Computed values

When NaScIn2Br6 (sodium scandium indium bromide) (#146) is calculated with r2SCAN+rVV10, the ΔE(VB1–VB2) is 0.10 eV. We ran DFT (r2SCAN) on La6Si2C (#14) and found that its resistivity–mean free path product along the worst axis is 80.3 ×10⁻¹⁶ Ω m² and its spin polarization P of the electric current is 33 %. When Sr4Au9Al13 (P-6m2) is calculated with DFT (r2SCAN), the L* (CIELAB colour) is 80, the CIELAB a* is 4, the CIELAB b* is 7 and the metric chroma C*ab is 8. When a (001) slab of CrB-type ZrAl (#63) (outermost layer ZrAl, subsurface ZrAl) is calculated with DFT (r2SCAN), the surface energy γ is 1.82 J/m². When DyZr3N2 (R-3m) (no spin) is calculated with DFT (r2SCAN), the mass per unit volume is 7.54 g/cc and the density of states at the Fermi level is 0.561 per eV per atom. When MgZn4SSe4 (#119) is calculated with DFT (PBEsol), the lowest optical phonon frequency at Γ (imaginary shown as negative) is 46.36 cm-1. We ran DFT (r2SCAN) on rock-salt DyAs and found that its root-mean-square displacement of Dy along one axis at 298 K is 0.077 angstrom and its root-mean-square displacement of As along one axis at 298 K is 0.075 angstrom. When Co4Ir intermetallic (#87) is calculated with DFT (r2SCAN), the enthalpy of formation is 0.02 eV/atom. When RbIrTe2 (rubidium iridium telluride) (#166) is calculated with r2SCAN shifted to the HSE06 gap + SOC, the n(E ⊥ c) at 589 nm is 4.52 and the real part of the refractive index for E ∥ c at 589 nm is 2.87. We ran DFT (r2SCAN) on NpIr2Si2 (neptunium iridium silicide) (#129) and found that its mass per unit volume is 13.3 g/cc. We ran DFT (r2SCAN) on Y2NiGa intermetallic (#123) and found that its average interband ε₂ between 800 and 2500 nm is 32. When CaMnOS (#36) is calculated with DFT (r2SCAN), the EFG Vzz (Ca) is -3.19 ×10²¹ V/m², the electric field gradient asymmetry η at the calcium nucleus is 0.70, the Ca quadrupolar coupling magnitude is 3.15 MHz, the position of the highest-frequency peak in the calcium NQR spectrum is 0.640 MHz, the EFG Vzz (Mn) is -6.98 ×10²¹ V/m² and the electric field gradient asymmetry η at the manganese nucleus is 0.51. We ran Stillinger-Weber (force field) on Zn3STe2 (#156) and found that its bulk modulus K is 83 GPa. When HfFe6Al6 intermetallic (#71) is calculated with DFT (r2SCAN), the mean net atomic charge of Hf from Bader analysis is 1.44 e, the mean net atomic charge of Fe from Bader analysis is -1.32 e and the mean net atomic charge of Al from Bader analysis is 1.08 e. When RbNaCa2Cl6 (rubidium sodium calcium chloride) (#146) is calculated with r2SCAN+rVV10 shifted to the HSE06 gap, the optical absorption edge at 1 μm⁻¹ (direct transitions only) is 6.79 eV, the calculated absorption edge offset above Eg is 0.09 eV, the optical absorption edge at 10 μm⁻¹ (direct transitions only) is 7.46 eV, the direct contribution to the absorption coefficient at 589 nm is 0.00 per μm and the photovoltaic efficiency limit of a 0.5 μm film from direct optical transitions is 0.0 %. When La2Ag5Zn3 intermetallic (#72) is calculated with DFT (r2SCAN), the Drude plasma energy ħΩ_p is 3.09 eV, the Fermi velocity vF (rms) is 3.85 ×10⁵ m/s, the resistivity–mean free path product (ρλ) is 21.4 ×10⁻¹⁶ Ω m², the ωp,min is 2.81 eV, the largest intraband plasma frequency is 3.33 eV and the ρλ product along the best axis is 19.6 ×10⁻¹⁶ Ω m². When LiGaO2 (I-42d) is calculated with DFT (PBEsol), the calculated direct gap Eg,dir is 3.235 eV. Experiment gives LiGaO2 (orthorhombic, Pna21) a band gap of 5.6 eV. When CaCo3V4O12 (calcium cobalt vanadium oxide) (#1) is calculated with r2SCAN+U, the effective mass of holes at 31° to the ac-plane normal is 2.6 m_0 and the valence-band hole effective mass at an angle of 7° to c is 14 m_0. We ran DFT (r2SCAN) on Ce6Mg23As (Fm-3m) and found that its average Bader volume of Ce is 28.4 Å^3, its average Bader volume of Mg is 24.7 Å^3 and its average Bader volume of As is 33.2 Å^3. We ran hybrid DFT (HSE06) on ordered BaSn0.5Ge0.5 (#5) and found that its calculated energy band gap is 0.00 eV. When CdO (Fm-3m) (+2.4% biaxial strain in the (001) plane) is calculated with hybrid DFT (HSE06), the volume per atom is 13.3 Å^3/atom. In experiments on unstrained CdO (Fm-3m), the volume is 12.95 Å³/atom (diffraction). When RbSnClF2 (#8) is calculated with r2SCAN+rVV10, the effective mass of electrons along the crystallographic c axis is 0.34 m_0, the electron effective mass along [010] is 1.7 m_0 and the me* (⊥ bc) is 1.9 m_0. When As_{Ga} in ordered Ga0.875Al0.125As (#216) (on the 4a site, fractional coordinates 0, 0, 0) is calculated with hybrid DFT (HSE06) (remark: further charges may be stable), the zero-phonon line for hole capture in charge state 0 is 0.92 eV, the Franck–Condon shift for hole capture at charge 0 is 0.14 eV, the avg. phonon energy (h⁺ capture at q = 0) is 25 meV, the S (Huang–Rhys, lower bound) for h⁺ capture at q = 0 is 5.8, the classical barrier height Eb for nonradiative h⁺ capture at q = 0 is 1.04 eV and the peak emission energy Eem for hole capture at charge 0 (if radiative) is 0.78 eV. When KCaAsI6 (#149) is calculated with r2SCAN+rVV10 shifted to the HSE06 gap, the refractive index n (λ → ∞) is 2.24, the high-frequency relative permittivity is 5.00, the real refractive index (589 nm) is 2.44, the optical birefringence (λ → ∞) is 0.028, the 589 nm birefringence is 0.048 and the reciprocal dispersive power is 7.3. When W_{Ga} in amorphous Ga40O60 (site-averaged) is calculated with hybrid DFT (HSE06) (remark: this method failed its lab check; a learned potential made the glass), the Hubbard correlation energy U_eff of the center with charge +2 is 0.68 eV, the Hubbard correlation energy U_eff of the center with charge +1 is 0.55 eV and the Hubbard correlation energy U_eff of the center with charge 0 is 0.52 eV. We ran r2SCAN shifted to the HSE06 gap on NaCd2AlS4 (sodium cadmium aluminum sulfide) (#121) and found that its refractive index n (λ → ∞) is 2.13, its high-frequency relative permittivity is 4.53, its real refractive index (589 nm) is 2.22, its optical birefringence (λ → ∞) is 0.027, its 589 nm birefringence is 0.024 and its reciprocal dispersive power is 16. When GeSbSe (Pnna) is calculated with r2SCAN+rVV10 shifted to the HSE06 gap, the calculated absorption edge offset above Eg is 0.06 eV, the optical absorption edge at 10 μm⁻¹ (direct transitions only) is 2.08 eV, the direct contribution to the absorption coefficient at 589 nm is 13 per μm and the photovoltaic efficiency limit of a 0.5 μm film from direct optical transitions is 26.3 %. We ran DFT (r2SCAN) on CsRb5OTe2 (#8) and found that its average ε∞ is 3.768 and its isotropically averaged refractive index n(λ → ∞) is 1.941. When NaLa2USe6 (sodium lanthanum uranium selenide) (#146) is calculated with r2SCAN+rVV10, the La 5d electron count per atom (filled states) is 1.7, the La 4f electron count per atom (filled states) is 0.2, the DOS-weighted average of E − E_VBM over occupied La 4f states is -1.09 eV, the U 6d electron count per atom (filled states) is 2.6, the U 5f electron count per atom (filled states) is 2.8 and the DOS-weighted average of E − E_VBM over occupied U 5f states is -0.59 eV. When MoGaAl4 intermetallic (#182) is calculated with DFT (r2SCAN), the unscreened Drude ħω_p is 3.73 eV, the lowest bare plasma energy over all polarisations is 3.41 eV, the lowest plasmon excitation energy is 17.52 eV, the opaque-surface solar absorptance α_sol is 45 %, the luminous transmittance of a 10 nm thick film is 12 % and the width of the hyperbolic frequency range is 0.00 eV. When Gd3Si2O6Cl5 (#12) is calculated with r2SCAN shifted to the HSE06 gap, the optical absorption edge at 1 μm⁻¹ (direct transitions only) is 6.53 eV, the calculated absorption edge offset above Eg is 0.33 eV, the optical absorption edge at 10 μm⁻¹ (direct transitions only) is 6.72 eV, the direct contribution to the absorption coefficient at 589 nm is 0.00 per μm and the photovoltaic efficiency limit of a 0.5 μm film from direct optical transitions is 0.0 %. We ran r2SCAN+SOC on a neutral Sc vacancy (12-fold site) in Sc5Pd2Au (I4/mcm) (32-atom cell, from the pure elements) (remark: doubtful: it includes the strain energy of another functional's geometry) and found that its ΔEf is 2.15 eV.